First-principles data

Ca₂GeAs₂ (#36)
functional: r2SCAN meta-GGA
hole mass (harmonic mean over directions): 0.247 m_e

GeSeS (#14), periodic 2/2 multilayer
functional: r2SCAN-L
hole mass (harmonic mean over directions): 0.683 m_e

CsAgI₂ (#129)
functional: r2SCAN meta-GGA
hole mass (harmonic mean over directions): 0.672 m_e

Mg₂SbAsTe₄Br₂ (#8)
functional: GAM
hole mass (harmonic mean over directions): 0.525 m_e
energy of mixing from MgSbTe2Br and MgAsTe2Br in the C2/m structure: 1.303 meV/atom

ordered AlP₀.₆₂₅Sb₀.₃₇₅ (#38)
functional: DFT (PBEsol)
hole mass (harmonic mean over directions): 0.342 m_e
shear modulus (Hill average): 37.39 GPa
Young's modulus (Hill average): 95.55 GPa
Poisson's ratio (Hill average): 0.278
Vickers hardness (empirical estimate): 5.647 GPa

CGa₄Cl₆O (#160), pressure: 1 GPa
functional: r2SCAN+D3(BJ)
hole mass (harmonic mean over directions): 1.137 m_e

Li₂RaSiS₄ (#121)
functional: TASK
hole mass (harmonic mean over directions): 1.140 m_e

CsRb₃Pd₂H₈ (#81), pressure: 2 GPa
functional: r2SCAN meta-GGA
remark: doubtful
hole mass (harmonic mean over directions): 8.039 m_e

MgCd₂ZnSSe₃ (#6)
functional: r2SCAN meta-GGA
hole mass (harmonic mean over directions): 0.376 m_e

CdIn2GeO6 (R3)
functional: rMS-RPBEl
remark: doubtful
hole mass (harmonic mean over directions): 2.067 m_e

PbZnS2 (R-3m)
functional: TASK
hole mass (harmonic mean over directions): 0.393 m_e

BaSrNb₄O₁₂ (#10)
functional: DFT (PBEsol)
remark: doubtful
hole mass (harmonic mean over directions): 1.728 m_e

C₆H₆GaIO₂ (#2)
functional: vdW-DF2
remark: doubtful
hole mass (harmonic mean over directions): 3.044 m_e

Kr (#225), pressure: 4.5 GPa
functional: revTPSS
remark: doubtful
hole mass (harmonic mean over directions): 1.173 m_e

3R-MoS2 (R3m), +6.75% shear strain between [11-20] and [0001]
functional: GFN1-xTB (tight binding)
remark: doubtful: it relaxed to a cell whose proportions differ from the given one's by over 8%
hole mass (harmonic mean over directions): 0.984 m_e
energy relative to the unstrained cell: 2.348 meV/atom
shear stress: 0.640 GPa
expt.: unstrained MoS2 (2H, P63/mmc): hole mass 0.8 m_e (in the basal plane, 20 K, ARPES)

MgAg₂SiS₄ (#111)
functional: DFT-LDA
hole mass (harmonic mean over directions): 1.147 m_e

Sr₂TiZrO₆ (#12)
functional: DFT (PBEsol)
remark: doubtful
hole mass (harmonic mean over directions): 2.086 m_e

RbAgC₂ (#131), fixed CsAgC₂ cell
functional: r2SCAN meta-GGA
remark: doubtful
hole mass (harmonic mean over directions): 1.204 m_e

InAlPAs (#25), pressure: 1.5 GPa
functional: DFT (PBEsol)
hole mass (harmonic mean over directions): 0.192 m_e

NaLaIn₂I₆ (#146), [0001] axis strained by -4.5%, remaining dimensions unchanged
functional: r2SCAN-L
hole mass (harmonic mean over directions): 1.651 m_e

In₂Al₂STe₃ (#156), under biaxial strain of +2% in the (0001) plane, other dimensions fixed
functional: rev-vdW-DF2
remark: doubtful: the gap is so narrow that the bands may be inverted
hole mass (harmonic mean over directions): 0.204 m_e

AgZn₂AlSe₄ (#121)
functional: r2SCAN+D3(BJ)
hole mass (harmonic mean over directions): 0.401 m_e

B₃Al₂P₂Sb₃ (#160)
functional: DFT (PBEsol)
hole mass (harmonic mean over directions): 0.290 m_e

Al₃B₂As₅ (#44)
functional: DFT (PBEsol)
hole mass (harmonic mean over directions): 0.209 m_e